DFT results

- (NH4)4Rh(NO3)Cl6 (space group R32): r2SCAN+rVV10 volume 10.6 Å^3/atom
- Cu2CdGeTe4 (space group C2): PBEsol volume 28.2 Å^3/atom
- C24H20Cl2O2 (space group P-1): r2SCAN+rVV10 volume 9.6 Å^3/atom [measured: volume = 10.53 Å³/atom (293 K, diffraction)]
- Cd2Hg4STe5 (space group P3m1): r2SCAN+SOC volume 33.5 Å^3/atom
- Y2ScTe3 (space group Immm): r2SCAN+rVV10 volume 27.7 Å^3/atom
- VTeS (space group P2/m), spins alternating (001) planes: r2SCAN+D3(BJ) volume 21.4 Å^3/atom
- W2Mo5 (space group I4/mmm): EAM (force field) volume 15.8 Å^3/atom
- HfTa2Fe3 (space group P4/mmm): r2SCAN volume 14.8 Å^3/atom